{"compound": "CsMnAs", "space_group": "P4/nmm", "system": "at 300 K", "method": "r2SCAN+rVV10", "median group velocity of heat-carrying phonons along the direction of highest thermal conductivity [km s⁻¹]": 1.2, "median τ of heat-carrying phonons along the κ_max direction [ps]": 13}
{"compound": "nickel palladium silicide (Ni2PdSi4)", "space_group": "R-3m", "method": "r2SCAN meta-GGA", "electric field gradient Vzz at Ni [×10²¹ V/m²]": 0.30, "electric field gradient asymmetry η at the nickel nucleus": 0.00, "absolute value of the nuclear quadrupole coupling constant of nickel [MHz]": 1.16, "highest pure quadrupole resonance frequency of nickel [MHz]": 0.579, "electric field gradient Vzz at Pd [×10²¹ V/m²]": -12.0, "electric field gradient asymmetry η at the palladium nucleus": 0.00}
{"compound": "intermetallic Sr2Rh4GaSn3", "space_group": "P-4m2", "method": "r2SCAN meta-GGA", "Rh 4d orbital occupancy per atom": 8.6, "Rh 4d-band center vs. EF (occupied states) [eV]": -2.38, "Ga 4s orbital occupancy per atom": 1.3, "Ga 4s-band center vs. EF (occupied states) [eV]": -6.43, "Ga 4p orbital occupancy per atom": 2.1, "Ga 4p-band center vs. EF (occupied states) [eV]": -3.00}
{"compound": "strontium tin selenide (SrSnSe2)", "space_group": "Pmn2_1", "method": "r2SCAN meta-GGA", "electronic band gap at the r2SCAN level without SOC [eV]": 0.80}
{"compound": "intermetallic HfRhCuZn", "space_group": "I-4m2", "method": "r2SCAN meta-GGA", "average Bader volume of Hf [Å^3]": 13.0, "average Bader volume of Rh [Å^3]": 19.3, "average Bader volume of Cu [Å^3]": 13.8, "average Bader volume of Zn [Å^3]": 13.2}
{"compound": "TiMn2AlC2", "space_group": "P63/mmc", "method": "r2SCAN meta-GGA", "electric field gradient Vzz at Ti [×10²¹ V/m²]": 0.78, "electric field gradient asymmetry η at the titanium nucleus": 0.00, "absolute value of the nuclear quadrupole coupling constant of titanium [MHz]": 4.68, "highest pure quadrupole resonance frequency of titanium [MHz]": 1.00, "electric field gradient Vzz at Mn [×10²¹ V/m²]": -1.70, "electric field gradient asymmetry η at the manganese nucleus": 0.00}
{"compound": "Ca3Sn2N2", "space_group": "I4/mmm", "method": "r2SCAN meta-GGA", "ε1 at 633 nm": 2.7, "Im(ε) at 633 nm": 3.9}
{"compound": "AuGaSSe", "space_group": "P63mc", "method": "rVV10", "DOS within ~0.2 eV of EF [states/eV per atom]": 0.796}
{"compound": "zinc indium molybdenum oxide (ZnInMoO4)", "space_group": "Imma", "method": "r2SCAN meta-GGA", "mean atomic spin moment of molybdenum including its induced spin density [μB]": 2.73}
{"compound": "La2Ag2O5", "space_group": "C2/m", "system": "-4.5% biaxial strain in the (100) plane", "method": "MS0", "DOS within ~0.2 eV of EF [states/eV per atom]": 0.275}
{"compound": "ordered LuIn1.5Ga1.5N4", "space_group": "P3m1", "system": "using the Sc2In3Ga3N8 cell parameters", "method": "GGA-PBEsol", "wavenumber of the lowest-lying optical phonon at the Brillouin zone centre (negative if imaginary) [cm⁻¹]": 30.16}
{"compound": "cesium calcium plutonium chloride (Cs2CaPuCl6)", "space_group": "Fm-3m", "method": "r2SCAN+U", "volume [Å³ per atom]": 34}
{"compound": "intermetallic TaNb2W5", "space_group": "I4/mmm", "method": "r2SCAN meta-GGA", "modulus of rigidity [GPa]": 103, "modulus of elasticity [GPa]": 274, "ν": 0.33, "density ρ [g/cm³]": 16.1, "hydrostatic bulk modulus [GPa]": 267, "universal anisotropy factor AU": 0.19}
{"compound": "LaZn2", "space_group": "P6/mmm", "method": "r2SCAN meta-GGA", "slope of ln(magnetic moment) vs. ln(volume)": 7.39, "hydrostatic bulk modulus [GPa]": 46.6}
{"compound": "Hf4GaP", "space_group": "P4/mcc", "method": "r2SCAN meta-GGA", "formation energy from the elements [eV per atom]": -0.8}
{"compound": "lanthanum scandium oxide (La3ScO)", "space_group": "Pm-3m", "method": "r2SCAN meta-GGA", "volume [Å³ per atom]": 27}
{"compound": "lithium bismuth tin selenide (LiBiSn2Se4)", "space_group": "P2/m", "method": "r2SCAN+rVV10", "solar absorptivity of the opaque material [%]": 46, "visible light transmittance of a 10 nm film [%]": 20, "width of the hyperbolic frequency range [eV]": 0.00, "interband ε2 averaged over 800–2500 nm": 18}
{"compound": "Y2Ba2Si2O", "space_group": "I4/mmm", "method": "MACE-MPA-0+D3(BJ) (machine-learned potential)", "wavenumber of the lowest-lying optical phonon at the Brillouin zone centre (negative if imaginary) [cm⁻¹]": 75.14}
{"compound": "LaSi contact to BeTe (001)", "method": "r2SCAN with HSE06 band edges", "remark": "this method failed a lab check: a barrier's change between two contacts on one III–V crystal; this method failed a lab check: a barrier's change between two nitrides or other such compounds on Si or Ge", "φBn [eV]": 1.28, "φBp [eV]": 1.13}
{"compound": "trihafnium tetranitride", "space_group": "R-3m", "method": "r2SCAN meta-GGA", "volume [Å³ per atom]": 12, "experiment": "Hf3N4 (I-43d): volume = 10.75 Å³/atom (diffraction)"}
{"compound": "amorphous Sb60Ge6Se34", "method": "r2SCAN+rVV10", "remark": "a learned potential made the glass", "density ρ [g/cm³]": 5.708, "modulus of elasticity [GPa]": 28.190, "average CN": 2.887, "mean bond distance [Å]": 2.753, "E_form [eV per atom]": -0.027}
{"compound": "NbVO4", "space_group": "I41md", "method": "r2SCAN+U", "average electron effective mass [m₀]": 2.70}
{"compound": "BaRh2Ge4S6", "space_group": "Pbca", "system": "Ge vacancy, site 8c at 0.08 0.62 0.92", "method": "r2SCAN with HSE06 band edges", "remark": "further charges may be stable", "(0/-2) level relative to the valence band maximum [eV]": 1.37, "(0/-2) level's depth below the conduction band minimum [eV]": 0.69}
{"compound": "intermetallic BaAuZn", "space_group": "P-6m2", "method": "r2SCAN meta-GGA", "modulus of rigidity [GPa]": 10.8, "modulus of elasticity [GPa]": 30.0, "ν": 0.38, "density ρ [g/cm³]": 7.92, "hydrostatic bulk modulus [GPa]": 41.6, "universal anisotropy factor AU": 0.40}